Computed values

Q: What does r2SCAN give for rhombohedral In4 Mg1 Pd2 (R-3m)?
A: The theoretical bandgap is 0.0 eV.

Task: estimate the r2SCAN result for monoclinic hafnium metal (Hf) (Cm).
Answer: theoretical bandgap 0.0 eV
In the lab, Hf (hcp, P63/mmc) shows a band gap of 0 eV (a metal, no gap).

Q: What does r2SCAN give for tetragonal As2 Ba1 Fe1 Ru1 (I-4m2)?
A: The theoretical bandgap is 0.0 eV.

Q: What does BEEF-vdW give for orthorhombic Au1 Cl1 Cs2 (Cmcm) ((001) in-plane biaxial strain of -1.2%) (remark: doubtful: it relaxed to a cell whose proportions differ from the given one's by over 8%)?
A: The theoretical bandgap is 1.9 eV.

Task: estimate the HSE06 result for rhombohedral K2 Mg1 P2 Rb2 (R-3m).
Answer: theoretical bandgap 1.1 eV

Q: What does HISS give for orthorhombic Cs1 Hg1 Se3 Y1 (Cmcm) (using the r2SCAN-rVV10 relaxed structure)?
A: The theoretical bandgap is 2.7 eV.
When it is measured, the band gap is 2.54 eV (single crystal, (001) face, single-crystal optical absorption).

Task: estimate the r2SCAN+rVV10 result for triclinic C32H26O6 (P-1).
Answer: theoretical bandgap 2.2 eV

Q: What does r2SCAN+D3(BJ)-ATM give for tetragonal Ag1 V1 Zn2 (P4/mmm) (in the VAgAl2 lattice)?
A: The theoretical bandgap is 0.0 eV.